DFT results

With DFT (r2SCAN), we obtain for BaSiN2 (Cmce) an ε_elec from r2SCAN of 4.90. Calculations on Sn2MgO5 (Cmcm) with DFT (r2SCAN) yield an ε_elec from r2SCAN of 3.49. Calculations on ZnLa2BaO5 (I4/mcm) with DFT (r2SCAN) yield an ε_elec from r2SCAN of 4.45. With DFT (r2SCAN), we obtain for NbO5P (I-4m2) an ε_elec from r2SCAN of 4.60. With DFT (r2SCAN), we obtain for WScMgLiN4 (Pc) an ε_elec from r2SCAN of 5.81. Calculations on SnZrO4 (Cmmm) with DFT (r2SCAN) yield an ε_elec from r2SCAN of 4.32. With DFT (r2SCAN), we obtain for Hg2ZnS3 (Imm2) an ε_elec from r2SCAN of 8.12. Calculations on HfOSe (P213) with DFT (r2SCAN) yield an ε_elec from r2SCAN of 7.59. Calculations on ReYRb2N4 (Pc) with DFT (r2SCAN) yield an ε_elec from r2SCAN of 4.49. With DFT (r2SCAN), we obtain for TiO(SeO3) (Pc) an ε_elec from r2SCAN of 4.68. Calculations on SrBa2H4Cl2 (I4/mmm) with DFT (r2SCAN) yield an ε_elec from r2SCAN of 3.40. Calculations on K5ReC6N6 (C2/m) with DFT (r2SCAN) yield an ε_elec from r2SCAN of 3.14. Calculations on Al2CO (R-3m) with DFT (r2SCAN) yield an ε_elec from r2SCAN of 5.38. Experiment gives AlP (F-43m) an electronic permittivity of 7.54. Calculations on zinc-blende AlP with DFT (r2SCAN) yield an ε_elec from r2SCAN of 7.32. Calculations on ordered Ga0.5Al0.5Sb (P-4m2) with DFT (r2SCAN) yield an ε_elec from r2SCAN of 12.54. Calculations on Cs3SbSe4 (Pnma) with DFT (r2SCAN) yield an ε_elec from r2SCAN of 4.24.